SnRbCsS₃ (C2/m, monoclinic), Mössbauer hyperfine parameters of 119Sn
functional: r²SCAN+rVV10
chemical isomer shift of tin relative to SnO₂ or CaSnO₃: 1.29 mm/s
QS(Sn): 1.37 mm/s
EFG tensor eigenvalue V_zz for Sn: -14.6 ×10²¹ V/m²
η of the EFG at Sn: 0.90

Ti-terminated Ti₂AlN (0001)/CoAl (110) interface
functional: r²SCAN+rVV10
ideal work of separation: 4.84 J m-2
adhesion energy W_ad (capped at twice the metal's surface energy): 4.84 J m-2
equilibrium wetting angle θ_eq: 36 °
interfacial spacing d: 2.18 Å

Ni₃W₂B (P6₃/mmc, hexagonal)
functional: r²SCAN
D_calc: 13.74 g/cm³
energy relative to the most stable decomposition products: 210 meV atom⁻¹
crystal binding energy relative to isolated atoms: 6.03 eV atom⁻¹
N(E_F): 0.83 per eV per atom

Rb₂CuCr₄O₁₄·2H₂O (P1̄, triclinic)
functional: r²SCAN
upper limit of the phonon spectrum: 3470 cm⁻¹
ω_LO,max at Γ: 3470 cm⁻¹
phonon band center: 578 cm⁻¹
equivalent Debye temperature for the first phonon frequency moment: 1108 K
largest phonon DOS gap: 1636 cm⁻¹
E_ZPE: 107.4 meV atom⁻¹

CuBaO₂ (Cmmm, orthorhombic)
functional: SevenNet-l3i5 (machine-learned potential)
lowest optical-branch frequency at the BZ center (negative for an imaginary mode): 63.71 cm⁻¹

Zn₃Ni₂La₄ (P2/m, monoclinic)
functional: r²SCAN
compression modulus: 51 GPa

ordered Sr₀.₅Ca₀.₅Te (P4/mmm, tetragonal)
functional: HSE
theoretical smallest valence-to-conduction band separation at the same k-point: 2.37 eV
theoretical band gap with SOC: 2.06 eV
theoretical lowest direct energy gap with spin–orbit effects: 2.06 eV

amorphous SiO2/largely crystalline HfO2 with an oxide layer of 50% Ge and 50% La, at 3.6×10¹⁴ cations/cm²
functional: r²SCAN
remark: a learned potential made the glass; this method failed its lab check
change in threshold voltage: -0.225 V
thickness increment Δt: 1.429 Å
energy per cation relative to the crystalline oxide: -0.119 eV

Ba3P4O13 (P-1), (2-10) surface, ending in O over O (out of 3 O), 2 O (out of 3 O) and 3 O, from the bulk band edges
functional: HSE
E_vac − E_CBM: 1.72 eV

TmVO4 (I41/a)
functional: HSE
remark: 4f levels left out
theoretical E_g: 4.23 eV
expt.: TmVO4 (I41/amd): band gap 3.7 eV (optical measurement)

Cu₂YLaO₂S₂ (P4mm, tetragonal)
functional: r²SCAN
lattice vibrational free energy at 50 K: 40 meV atom⁻¹
lattice vibrational free energy at 100 K: 37 meV atom⁻¹
lattice vibrational free energy at 200 K: 19 meV atom⁻¹
lattice vibrational free energy at 298 K: -8 meV atom⁻¹
lattice vibrational free energy at 600 K: -132 meV atom⁻¹
lattice vibrational free energy at 1000 K: -355 meV atom⁻¹

CuBr (110) (F4̄3m)/CuGaSe₂ (110) (I4̄2d)
functional: r²SCAN+rVV10
ideal work of separation: 0.648 J m-2
shortest interfacial contact distance: 2.31 Å
interfacial dipole energy: 0.0246 eV